formula & space group & system & theory & remark & result & experimental value \\
\hline
LaRuF6 & Fm-3m & - & r²SCAN & - & theoretical direct gap E$_{g}$^dir 0.81 eV & - \\
calcium pyrovanadate & C2/m & - & HSE & - & theoretical direct gap E$_{g}$^dir 4.94 eV & Ca2V2O7 (P-1): band gap 2.67 eV (powder, UV-visible absorption edge) \\
melilite-type strontium magnesium disilicate & - & - & revPBE & - & theoretical direct gap E$_{g}$^dir 4.84 eV & - \\
CrP$_{4}$O$_{12}$ & P2$_{1}$ & - & HSE & - & theoretical direct gap E$_{g}$^dir 1.72 eV & - \\
Ba2RuOF6 & Cc & - & HSE & - & theoretical direct gap E$_{g}$^dir 0.36 eV; theoretical electronic band gap E$_{g}$ with SOC included 0.68 eV; theoretical minimum vertical band gap in the presence of SOC 0.68 eV & - \\
AuAsF$_{6}$ & F$\bar{4}$3m & - & HSE & - & theoretical direct gap E$_{g}$^dir 3.66 eV; theoretical electronic band gap E$_{g}$ with SOC included 2.52 eV; theoretical minimum vertical band gap in the presence of SOC 3.03 eV & - \\
Ba$_{2}$MgPoO$_{6}$ & Fm$\bar{3}$m & - & r²SCAN & - & theoretical direct gap E$_{g}$^dir 1.04 eV; theoretical electronic band gap E$_{g}$ with SOC included 1.07 eV & - \\
Ca$_{3}$SeF$_{4}$ & R$\bar{3}$m & - & HSE & - & theoretical direct gap E$_{g}$^dir 3.93 eV & - \\
silver manganese protactinium oxide (AgMn$_{2}$PaO$_{6}$) & R3 & - & HSE & - & theoretical direct gap E$_{g}$^dir 1.90 eV; theoretical electronic band gap E$_{g}$ with SOC included 1.57 eV & - \\
thallium cerium bismuth sulfide (Tl$_{2}$CeBiS$_{4}$) & P2/m & - & HSE & - & theoretical direct gap E$_{g}$^dir 1.72 eV & - \\
neptunium tribromide & Cmcm & - & r2SCAN+rVV10 & - & theoretical direct gap E$_{g}$^dir 1.75 eV; theoretical electronic band gap E$_{g}$ with SOC included 1.52 eV & - \\
silver tantalum sulfide (AgTaS$_{3}$) & Cmcm & - & HSE & - & theoretical direct gap E$_{g}$^dir 0.81 eV; theoretical electronic band gap E$_{g}$ with SOC included 0.41 eV; theoretical minimum vertical band gap in the presence of SOC 0.82 eV & - \\
CuMg$_{8}$Hg$_{2}$MoTe$_{12}$ & P1 & - & HSE & - & theoretical direct gap E$_{g}$^dir 1.08 eV & - \\
NaAlP2S6 & Fdd2 & - & HSE & - & theoretical direct gap E$_{g}$^dir 3.78 eV & - \\
C$_{8}$H$_{12}$IN$_{3}$ & P$\bar{1}$ & - & HSE & - & theoretical direct gap E$_{g}$^dir 4.52 eV; theoretical electronic band gap E$_{g}$ with SOC included 4.22 eV; theoretical minimum vertical band gap in the presence of SOC 4.27 eV & - \\
Ba$_{2}$B$_{6}$O$_{9}$(OH)$_{4}$ & P2$_{1}$ & structure relaxed at the r²SCAN level & HISS & - & theoretical direct gap E$_{g}$^dir 8.19 eV & - \\
sodium magnesium indium iodide (Na$_{3}$MgIn$_{3}$I$_{8}$) & R$\bar{3}$m & - & r2SCAN+rVV10 & - & theoretical direct gap E$_{g}$^dir 2.81 eV; theoretical electronic band gap E$_{g}$ with SOC included 2.20 eV & - \\
francium hafnium sulfide (Fr$_{4}$HfS$_{4}$) & I$\bar{4}$2m & - & HSE & - & theoretical direct gap E$_{g}$^dir 3.59 eV; theoretical electronic band gap E$_{g}$ with SOC included 3.53 eV; theoretical minimum vertical band gap in the presence of SOC 3.58 eV & - \\
aluminum uranium oxide (Al$_{2}$UO$_{6}$) & C2/m & - & HSE & - & theoretical direct gap E$_{g}$^dir 3.41 eV; theoretical electronic band gap E$_{g}$ with SOC included 2.96 eV; theoretical minimum vertical band gap in the presence of SOC 3.16 eV & - \\
potassium lanthanum magnesium sulfide (KLaMgS$_{3}$) & Pnma & - & r2SCAN+rVV10 & - & theoretical direct gap E$_{g}$^dir 3.09 eV & - \\
C$_{12}$H$_{10}$Cl$_{3}$N$_{2}$Sb & P$\bar{1}$ & - & HSE & - & theoretical direct gap E$_{g}$^dir 2.73 eV; theoretical electronic band gap E$_{g}$ with SOC included 2.67 eV; theoretical minimum vertical band gap in the presence of SOC 2.73 eV & - \\
Mg3Te2Se & Cc & - & HSE & - & theoretical direct gap E$_{g}$^dir 3.15 eV & - \\
SmAgS2 & P43212 & - & HSE & 4f levels left out & theoretical direct gap E$_{g}$^dir 2.80 eV & - \\
bismuth rhodium chloride (BiRhCl$_{6}$) & C2 & - & HSE & - & theoretical direct gap E$_{g}$^dir 2.89 eV; theoretical electronic band gap E$_{g}$ with SOC included 2.61 eV; theoretical minimum vertical band gap in the presence of SOC 2.80 eV & - \\